Calculations on Zr₄N [Cmce] with r²SCAN yield an equilibrium volume at 300 K of 19.64 A^3/atom, a density ρ at T = 300 K of 6.41 g/cm3, a static bulk modulus of 117 GPa, a bulk modulus of elasticity at 0 K of 116 GPa, a bulk modulus of elasticity at 300 K of 115 GPa and a constant-pressure heat capacity at 300 K of 113.5 J/(mol K).
Calculations on dinickel silicide (Ni₂Si) [Pnma] with r²SCAN yield an equilibrium volume at 300 K of 10.78 A^3/atom, a density ρ at T = 300 K of 7.47 g/cm3, a static bulk modulus of 210 GPa, a bulk modulus of elasticity at 0 K of 205 GPa, a bulk modulus of elasticity at 300 K of 199 GPa and a constant-pressure heat capacity at 300 K of 68.4 J/(mol K). In experiments on it, the volume is 10.92 Å³/atom (diffraction), the density is 7.2 g/cm³ (290 K), the bulk modulus is 147 GPa (orthorhombic Pbnm, x-ray diffraction) and the heat capacity is 72.57 J/(mol K) (298.15 K).
With r²SCAN, we obtain for lanthanum monogermanide (LaGe) [Cmcm] an equilibrium volume at 300 K of 27.29 A^3/atom, a density ρ at T = 300 K of 6.44 g/cm3, a static bulk modulus of 64 GPa, a bulk modulus of elasticity at 0 K of 63 GPa, a bulk modulus of elasticity at 300 K of 59 GPa and a constant-pressure heat capacity at 300 K of 50.4 J/(mol K). Experimentally, it has a volume of 26.46 Å³/atom (diffraction).
Calculations on 4H-germanium (Ge) [P6₃/mmc] with r²SCAN yield an equilibrium volume at 300 K of 22.98 A^3/atom, a density ρ at T = 300 K of 5.25 g/cm3, a static bulk modulus of 71 GPa, a bulk modulus of elasticity at 0 K of 70 GPa, a bulk modulus of elasticity at 300 K of 69 GPa and a constant-pressure heat capacity at 300 K of 23.2 J/(mol K). Experiment gives Ge (4-coordinated, Fd-3m) a bulk modulus of 75 GPa. Experiment gives Ge (Fd-3m) a volume of 22.63 Å³/atom (diffraction) and a heat capacity of 22.5 J/(mol K) (historical 1886 measurement). Experiment gives Ge (diamond, Fd-3m) a density of 5.32 g/cm³ (298 K).
Calculations on Rb₃P₆N₁₁ [P4₁32] with r²SCAN yield an equilibrium volume at 300 K of 14.74 A^3/atom, a density ρ at T = 300 K of 3.36 g/cm3, a static bulk modulus of 70 GPa, a bulk modulus of elasticity at 0 K of 67 GPa, a bulk modulus of elasticity at 300 K of 66 GPa and a constant-pressure heat capacity at 300 K of 300 J/(mol K).
Calculations on SrCo₆O₁₁ [P6₃/mmc] with r2SCAN+U yield an equilibrium volume at 300 K of 9.70 A^3/atom, a density ρ at T = 300 K of 5.87 g/cm3, a static bulk modulus of 194 GPa, a bulk modulus of elasticity at 0 K of 185 GPa, a bulk modulus of elasticity at 300 K of 182 GPa and a constant-pressure heat capacity at 300 K of 320 J/(mol K).
With r²SCAN, we obtain for Sr₄PtO₆ [R-3c] an equilibrium volume at 300 K of 15.06 A^3/atom, a density ρ at T = 300 K of 6.43 g/cm3, a static bulk modulus of 104 GPa, a bulk modulus of elasticity at 0 K of 102 GPa, a bulk modulus of elasticity at 300 K of 99 GPa and a constant-pressure heat capacity at 300 K of 235 J/(mol K). As measured, it has a volume of 14.81 Å³/atom (diffraction).
Calculations on Ta₂Se [P4/nmm] with r2SCAN+rVV10 yield an equilibrium volume at 300 K of 19.05 A^3/atom, a density ρ at T = 300 K of 12.81 g/cm3, a static bulk modulus of 64 GPa, a constant-pressure heat capacity at 300 K of 73.5 J/(mol K), a specific heat (300 K) of 0.167 J/(g K) and an electronic part of the specific heat of 1.2 J/(mol K). When it is measured, the volume is 18.67 Å³/atom (diffraction).
With r²SCAN, we obtain for zeta-dimanganese nitride (Mn2N) an equilibrium volume at 300 K of 11.28 A^3/atom, a density ρ at T = 300 K of 6.08 g/cm3, a static bulk modulus of 110 GPa, a bulk modulus of elasticity at 0 K of 108 GPa, a bulk modulus of elasticity at 300 K of 106 GPa and a constant-pressure heat capacity at 300 K of 65.4 J/(mol K). As measured, Mn2N (phase not stated) has a density of 6.572 g/cm³ (X-ray density).
With r²SCAN, we obtain for Mg2C3 [Pnnm] an equilibrium volume at 300 K of 12.70 A^3/atom, a density ρ at T = 300 K of 2.21 g/cm3, a static bulk modulus of 94 GPa, a bulk modulus of elasticity at 0 K of 91 GPa, a bulk modulus of elasticity at 300 K of 90 GPa and a constant-pressure heat capacity at 300 K of 84.5 J/(mol K). As measured, it has a density of 2.204 g/cm³ (X-ray). As measured, Mg2C3 (β, monoclinic, C2/m) has a bulk modulus of 103 GPa.
Calculations on zinc selenide (ZnSe) with r²SCAN yield an equilibrium volume at 300 K of 22.93 A^3/atom, a density ρ at T = 300 K of 5.23 g/cm3, a static bulk modulus of 65 GPa, a bulk modulus of elasticity at 0 K of 64 GPa, a bulk modulus of elasticity at 300 K of 63 GPa and a constant-pressure heat capacity at 300 K of 47.6 J/(mol K). Experimentally, ZnSe (F-43m) has a volume of 22.55 Å³/atom (diffraction), a density of 5.27 g/cm³ (zincblende), a bulk modulus of 62.4 GPa and a heat capacity of 49 J/(mol K) (polycrystal, CVD).
With r²SCAN, we obtain for Ca₅P₈ [C2/m] an equilibrium volume at 300 K of 22.80 A^3/atom, a density ρ at T = 300 K of 2.51 g/cm3, a static bulk modulus of 56 GPa, a bulk modulus of elasticity at 0 K of 55 GPa, a bulk modulus of elasticity at 300 K of 53 GPa and a constant-pressure heat capacity at 300 K of 291 J/(mol K).
Calculations on chalcopyrite cadmium silicon arsenide (CdSiAs2) with r²SCAN yield an equilibrium volume at 300 K of 24.11 A^3/atom, a density ρ at T = 300 K of 5.00 g/cm3, a static bulk modulus of 68 GPa, a bulk modulus of elasticity at 0 K of 67 GPa, a bulk modulus of elasticity at 300 K of 66 GPa and a constant-pressure heat capacity at 300 K of 91.2 J/(mol K). In experiments on it, the density is 5.12 g/cm³ (chalcopyrite, X-ray density, X-ray diffraction).
Calculations on orthorhombic calcium zirconate (CaZrO3) with r²SCAN yield an equilibrium volume at 300 K of 13.04 A^3/atom, a density ρ at T = 300 K of 4.57 g/cm3, a static bulk modulus of 163 GPa, a bulk modulus of elasticity at 0 K of 159 GPa, a bulk modulus of elasticity at 300 K of 157 GPa and a constant-pressure heat capacity at 300 K of 101.5 J/(mol K). Measurements on it find a volume of 12.87 Å³/atom (diffraction), a density of 4.621 g/cm³ (perovskite type, X-ray cell volume), a bulk modulus of 154 GPa (GdFeO3-type perovskite, isothermal, from high-pressure compression) and a heat capacity of 99.2 J/(mol K) (300 K).
Calculations on silver aluminum telluride (AgAlTe₂) [I-42d] with r2SCAN+rVV10 yield an equilibrium volume at 300 K of 30.45 A^3/atom, a density ρ at T = 300 K of 5.32 g/cm3, a static bulk modulus of 50 GPa, a bulk modulus of elasticity at 0 K of 49 GPa, a bulk modulus of elasticity at 300 K of 48 GPa and a constant-pressure heat capacity at 300 K of 94.8 J/(mol K). In the lab, it shows a volume of 29.31 Å³/atom (diffraction).
Calculations on rutile germanium dioxide (GeO2) [P4₂/mnm] with r²SCAN yield an equilibrium volume at 300 K of 9.40 A^3/atom, a density ρ at T = 300 K of 6.16 g/cm3, a static bulk modulus of 244 GPa, a bulk modulus of elasticity at 0 K of 235 GPa, a bulk modulus of elasticity at 300 K of 232 GPa and a constant-pressure heat capacity at 300 K of 51.3 J/(mol K). Experimentally, it has a volume of 9.22 Å³/atom (diffraction), a density of 6.24 g/cm³ (tetragonal), a bulk modulus of 265 GPa (rutile, single crystal, isothermal, K' assumed 4, diamond anvil cell XRD) and a heat capacity of 50.166 J/(mol K) (tetragonal, 298 K).